Simulation summary

Q: What does DFT-r2SCAN give for Na2LiVS4 (Pmn21)?
A: The hole mass (along a) is 1.3 m_e, the hole mass (along b) is 2.1 m_e and the hole mass (along c) is 2.8 m_e.

Task: estimate the r2SCAN+rVV10 result for Rb2SrCeS4 (P2/m).
Answer: electron mass (along b) 10 m_e

Q: What does DFT-r2SCAN give for CeThIr2P2 (P-3m1)?
A: The field gradient Vzz (Th) is -17.2 ×10²¹ V/m², the quadrupole coupling size (Th) is 1297 MHz, the highest NQR line (Th) is 389 MHz and the field gradient Vzz (P) is -2.40 ×10²¹ V/m².

Task: estimate the DFT-r2SCAN result for Na3NiH5 (Cmcm) (remark: without LO-TO splitting).
Answer: top optical phonon 1900 cm⁻¹

Task: estimate the vdW-DF-cx result for GeTeSe (P21/m).
Answer: net moment 0.00 μB per atom

Q: What does DFT-r2SCAN give for CaLa2Se3 (P-3m1) (on the lattice of BaLa2Se3)?
A: The resistivity times mean free path, ρλ (along c) is 450.9 10⁻¹⁶ Ω m².

Q: What does r2SCAN with HSE06 band edges give for an oxygen-on-nitrogen substitution in Mg2VN3 (Cmc21) (site 8b at 0.15 0.18 0.58) (remark: further charges may be stable)?
A: The emission width at 300 K (hole capture at charge 0) is 0.53 eV.

Task: estimate the r2SCAN+SOC result for free holes in RbBa4Sb3O (I4/mcm) (remark: The undoped crystal's own electrons and holes change the coefficient by 10 μV/K or more up to 10¹⁸ per cm³ at 900 K, and the second set's often at heavier doping and lower temperature too. Those values hang on the gap, and on giving electrons and holes the same relaxation time. r2SCAN usually makes a gap too narrow. HSE06 gives these bands a gap of 1.51 eV).
Answer: highest power factor over relaxation time (300 K) 8.7 ×10¹⁰ W/(m K² s), highest power factor over relaxation time (600 K) 16 ×10¹⁰ W/(m K² s) and highest power factor over relaxation time (900 K) 17 ×10¹⁰ W/(m K² s)

Q: What does DFT-r2SCAN give for Hf4AlC2N (P63/mmc)?
A: The interband ε2 (0.5 eV) is 49, the interband ε2 (0.75 eV) is 25, the interband ε2 (1 eV) is 12, the interband ε2 (1.25 eV) is 12, the interband ε2 (1.5 eV) is 13 and the interband ε2 (2 eV) is 18.

Task: estimate the GW (G₀W₀@r2SCAN) result for chalcopyrite MgSiP2 (I-42d) (-3% uniaxial strain along [110]).
Answer: computed band gap 2.32 eV
In experiments on unstrained MgSiP2 (chalcopyrite, I-42d), the band gap is 2.34 eV (UV-vis-NIR transmittance).

Q: What does MACE-MPA-0 (machine-learned potential) give for CdZn2WAs4 (I-42m) (on the lattice of MgZn2WAs4) (remark: without LO-TO splitting)?
A: The top optical phonon is 248 cm⁻¹.

Q: What does r2SCAN+SOC give for Ag2SnTeS2 (Imm2) (remark: The undoped crystal's own electrons and holes change the coefficient by 10 μV/K or more up to 10¹⁹ per cm³ at 600 K and up to 10¹⁹ at 900 K, and the second set's often at heavier doping and lower temperature too. Those values, of which some even have their sign reversed, hang on the gap, and on giving electrons and holes the same relaxation time. r2SCAN usually makes a gap too narrow. HSE06 gives these bands a gap of 0.94 eV)?
A: The undoped Seebeck coefficient (c, 300 K) is -459 μV/K, the undoped Seebeck coefficient (c, 600 K) is -219 μV/K and the undoped Seebeck coefficient (c, 900 K) is -143 μV/K.